- FeAl2CrO6 in R3: r2SCAN meta-GGA largest atomic magnetic moment 3.83 Bohr magnetons, μ_0M_s 0.25 T, energy gain of the FM state over the most stable alternative spin configuration -120 meV per magnetic atom
- Cu(OH)F in P21, no. 4: r2SCAN+rVV10 largest atomic magnetic moment 0.68 Bohr magnetons, μ_0M_s 0.00 T, energy gain of the FM state over the most stable alternative spin configuration -21 meV per magnetic atom
- CeNiGeN in P4/nmm, no. 129: r2SCAN meta-GGA largest atomic magnetic moment 0.75 Bohr magnetons, μ_0M_s 0.00 T, magnitude of the spin polarization at the Fermi level 0.0 %, energy gain of the FM state over the most stable alternative spin configuration -15 meV per magnetic atom
- USiO4 in I41/amd, no. 141: r2SCAN meta-GGA largest atomic magnetic moment 1.67 Bohr magnetons, μ_0M_s 0.00 T, energy gain of the FM state over the most stable alternative spin configuration -6 meV per magnetic atom
- CrMn2AlB4 in Pmmm, no. 47: DFT (PBEsol) largest atomic magnetic moment 0.86 Bohr magnetons, μ_0M_s 0.00 T, magnitude of the spin polarization at the Fermi level 0.0 %, energy gain of the FM state over the most stable alternative spin configuration -25 meV per magnetic atom
- GdNiAu in Imm2, no. 44: DFT (PBE) largest atomic magnetic moment 6.96 Bohr magnetons, μ_0M_s 0.00 T, magnitude of the spin polarization at the Fermi level 0.0 %, energy gain of the FM state over the most stable alternative spin configuration -3 meV per magnetic atom
- Ni3TeO6 in R3, no. 146: r2SCAN+U largest atomic magnetic moment 1.70 Bohr magnetons, μ_0M_s 0.00 T, energy gain of the FM state over the most stable alternative spin configuration -11 meV per magnetic atom [measured: ordered moment 1.93 μB (for Ni, taken as equal on the three Ni sites, at 1.5 K, by neutron diffraction, on a powder)]
- CaMnSi in P4/nmm, no. 129: r2SCAN+rVV10 largest atomic magnetic moment 3.73 Bohr magnetons, μ_0M_s 0.00 T, energy gain of the FM state over the most stable alternative spin configuration -299.3 meV per magnetic atom [measured: ordered moment 2.84 μB (powder, for Mn, neutron diffraction)]
- CrReO4 in I41md, no. 109: r2SCAN+U (remark: the magnetic order is undecided) largest atomic magnetic moment 2.33 Bohr magnetons, μ_0M_s 0.19 T, magnitude of the spin polarization at the Fermi level 100 %, energy gain of the FM state over the most stable alternative spin configuration -16.5 meV per magnetic atom [measured: CrReO4 (C2/m): ordered moment 1.91 μB (for Cr, 2 K, neutron powder diffraction)]
- Fe3Co5C in R3m, no. 160: r2SCAN meta-GGA largest atomic magnetic moment 2.59 Bohr magnetons, μ_0M_s 1.95 T, magnitude of the spin polarization at the Fermi level 43 %, energy gain of the FM state over the most stable alternative spin configuration 101.9 meV per magnetic atom
- U3O5F2 in C2/m: r2SCAN meta-GGA largest atomic magnetic moment 1.71 Bohr magnetons
- TiV2S4 in C2/m: r2SCAN meta-GGA largest atomic magnetic moment 1.92 Bohr magnetons, μ_0M_s 0.00 T, magnitude of the spin polarization at the Fermi level 0.0 %
- LiCrGeS4 in Imma: r2SCAN meta-GGA largest atomic magnetic moment 2.72 Bohr magnetons, μ_0M_s 0.00 T, energy gain of the FM state over the most stable alternative spin configuration -15 meV per magnetic atom
- Cd2CrSbO6 in P21/c, no. 14: DFT (PBE) largest atomic magnetic moment 2.39 Bohr magnetons, μ_0M_s 0.30 T, energy gain of the FM state over the most stable alternative spin configuration 5 meV per magnetic atom
- LiTiP2Se6 in C2: r2SCAN+rVV10 largest atomic magnetic moment 0.77 Bohr magnetons, μ_0M_s 0.00 T, energy gain of the FM state over the most stable alternative spin configuration -4 meV per magnetic atom
- MoMnB2 in Amm2: r2SCAN meta-GGA largest atomic magnetic moment 2.66 Bohr magnetons, μ_0M_s 0.00 T, magnitude of the spin polarization at the Fermi level 0.0 %, energy gain of the FM state over the most stable alternative spin configuration -45 meV per magnetic atom
- Y3Ni4Si4 in I4/mmm: r2SCAN meta-GGA largest atomic magnetic moment 0.15 Bohr magnetons, μ_0M_s 0.08 T, magnitude of the spin polarization at the Fermi level 1 %
- Fe15MoO24 in P1, no. 1: r2SCAN+U largest atomic magnetic moment 3.91 Bohr magnetons
- LaNiO2 in P4/mmm, no. 123: r2SCAN+U+rVV10 largest atomic magnetic moment 1.07 Bohr magnetons, μ_0M_s 0.00 T, magnitude of the spin polarization at the Fermi level 0.0 %, energy gain of the FM state over the most stable alternative spin configuration -50 meV per magnetic atom
- CaGdAlTiO6 in Pc, no. 7: r2SCAN+U (remark: the magnetic order is undecided) largest atomic magnetic moment 6.86 Bohr magnetons, μ_0M_s 0.76 T, energy gain of the FM state over the most stable alternative spin configuration 0.0 meV per magnetic atom
- RbCo2F7 in I41/amd: r2SCAN meta-GGA largest atomic magnetic moment 2.97 Bohr magnetons, μ_0M_s 0.00 T, energy gain of the FM state over the most stable alternative spin configuration -39 meV per magnetic atom
- edgarite (FeNb3S6) in P6322: DFT (PBE) largest atomic magnetic moment 0.70 Bohr magnetons, μ_0M_s 0.00 T, magnitude of the spin polarization at the Fermi level 0.0 %, energy gain of the FM state over the most stable alternative spin configuration -10 meV per magnetic atom [measured: ordered moment 3.8 μB (for Fe, 4.2 K)]
- CaEuNH in P63mc, no. 186: BEEF-vdW (remark: the magnetic order is undecided) largest atomic magnetic moment 6.61 Bohr magnetons, μ_0M_s 1.19 T, energy gain of the FM state over the most stable alternative spin configuration 1 meV per magnetic atom
- CoCl2·2H2O in C2/m: r2SCAN+U+rVV10 largest atomic magnetic moment 2.58 Bohr magnetons, μ_0M_s 0.00 T, energy gain of the FM state over the most stable alternative spin configuration -2 meV per magnetic atom [measured: ordered moment 3.3 μB (single crystal, for Co, neutron diffraction), saturation moment per atom 0.3333 μB (in a saturating field, 4 K, magnetization)]
- SrGdMo2O6 in P21, no. 4: r2SCAN+U largest atomic magnetic moment 6.87 Bohr magnetons, μ_0M_s 0.00 T
- elpasolite Cs2NaMoCl6: r2SCAN+rVV10 largest atomic magnetic moment 2.04 Bohr magnetons, μ_0M_s 0.00 T, energy gain of the FM state over the most stable alternative spin configuration -5 meV per magnetic atom
- LiCrF4 in Cmmm: r2SCAN meta-GGA (remark: the magnetic order is undecided) largest atomic magnetic moment 2.37 Bohr magnetons, μ_0M_s 0.55 T, energy gain of the FM state over the most stable alternative spin configuration 0.0 meV per magnetic atom
- Li2FeTcO6 in R3: r2SCAN+U largest atomic magnetic moment 3.79 Bohr magnetons, μ_0M_s 0.00 T, energy gain of the FM state over the most stable alternative spin configuration -33.1 meV per magnetic atom
- Sr4FeBe(CN)4 in C2/m, no. 12: r2SCAN meta-GGA largest atomic magnetic moment 1.51 Bohr magnetons, μ_0M_s 0.00 T, magnitude of the spin polarization at the Fermi level 0.0 %, energy gain of the FM state over the most stable alternative spin configuration -10 meV per magnetic atom
- FeSc2O5H in P-3m1: r2SCAN+rVV10 largest atomic magnetic moment 3.62 Bohr magnetons, μ_0M_s 0.00 T, energy gain of the FM state over the most stable alternative spin configuration -347 meV per magnetic atom
- K2PtBi in Amm2, no. 38: r2SCAN meta-GGA largest atomic magnetic moment 0.10 Bohr magnetons, μ_0M_s 0.03 T, magnitude of the spin polarization at the Fermi level 54 %, energy gain of the FM state over the most stable alternative spin configuration 5 meV per magnetic atom
- LiBaFeSe3 in C2/m, no. 12: HSE06 hybrid DFT largest atomic magnetic moment 3.66 Bohr magnetons, μ_0M_s 0.00 T, energy gain of the FM state over the most stable alternative spin configuration -342 meV per magnetic atom